Within r²SCAN+U, CrVO4 (space group Imma) is found to have a cell volume per atom of 10.1 Å³/atom. Experiment gives CrVO4 (Cmcm) a volume of 11.38 Å³/atom (diffraction).

AuSbO₂ (space group C2/c) was studied in r²SCAN+rVV10, where its cell volume per atom equals 18.0 Å³/atom.

TlIF6 (space group R-3m) was studied in DFT (LDA), where its cell volume per atom equals 16.2 Å³/atom.

Within DFT (r2SCAN), CaAl₂O₄ (space group P2₁/m) (-1.2% [100] uniaxial strain) is found to have a cell volume per atom of 10.2 Å³/atom. Experiment gives unstrained CaAl2O4 (P21/c) a volume of 12.73 Å³/atom (diffraction).

Within r²SCAN+rVV10, AgHg2AlSe4 (space group I-42m) is found to have a cell volume per atom of 26.6 Å³/atom.

BaAgAu2Ga (space group I-4m2) was studied in AM05, where its cell volume per atom equals 23.1 Å³/atom.

CuPtB₂ (space group I4̄m2) (at 4.5 GPa) was studied in DFT (r2SCAN), where its cell volume per atom equals 12.3 Å³/atom.

Within DFT (r2SCAN), La₃NiPt₂In₃ (space group P6̄2m) is found to have a cell volume per atom of 23.5 Å³/atom.

Within hybrid DFT (HSE06), TiO(SO₄) (space group Pnma) is found to have a cell volume per atom of 13.7 Å³/atom. Experimentally, TiO(SO4) (Pnma) has a volume of 12.95 Å³/atom (298 K, diffraction).

Ta₃Zr₂Fe₂ (space group C2/m) ((001)-plane biaxial strain: +1.2%) was studied in DFT-PBEsol, where its cell volume per atom equals 17.1 Å³/atom.

Within DFT (r2SCAN), ordered RuGe₀.₅Si₀.₅ (space group P2₁) ((010)-plane biaxial strain: +2.4%) is found to have a cell volume per atom of 14.0 Å³/atom.

Within PET-OMAD-S (machine-learned potential), KNaAl₂Ge₂ (space group P4mm) is found to have a cell volume per atom of 23.5 Å³/atom.

Within r²SCAN+rVV10, C₁₉H₁₇NS (space group P1̄) is found to have a cell volume per atom of 9.2 Å³/atom.

Bi₂CrS₄ (space group Pnma) was studied in r²SCAN+rVV10, where its cell volume per atom equals 22.8 Å³/atom.

Co2PdS4 (space group Imma) was studied in DFT (r2SCAN), where its cell volume per atom equals 16.0 Å³/atom.

SrLaFe₂O₆ (space group Fm3̄m) was studied in r²SCAN+rVV10, where its cell volume per atom equals 11.4 Å³/atom.

Within vdW-DF-cx, In2BP2Sb (space group P3m1) is found to have a cell volume per atom of 23.8 Å³/atom.

Within r²SCAN+D3(BJ)-ATM, C17H22B10 (space group P-1) is found to have a cell volume per atom of 9.2 Å³/atom. When it is measured, the volume is 9.63 Å³/atom (293 K, diffraction).

TiNb₃B₄ (space group Cm) was studied in hybrid DFT (HSE06), where its cell volume per atom equals 11.1 Å³/atom.

Within DFT (r2SCAN), La₂PtCu₃Sn₄ (space group P4̄m2) is found to have a cell volume per atom of 21.9 Å³/atom.

Within r²SCAN+SOC, MgMo₂Rh₃ (space group P4/mmm) is found to have a cell volume per atom of 14.6 Å³/atom.

Within DFT (r2SCAN), Ca5Ag12Zn2 (space group C2/m) is found to have a cell volume per atom of 21.3 Å³/atom.

Within DFT (r2SCAN), Li2Mg30Zn8O39 (space group P4/mmm) is found to have a cell volume per atom of 9.5 Å³/atom.

Ti₂NbRuAl₄ (space group Pmmm) was studied in DFT-PBEsol, where its cell volume per atom equals 15.3 Å³/atom.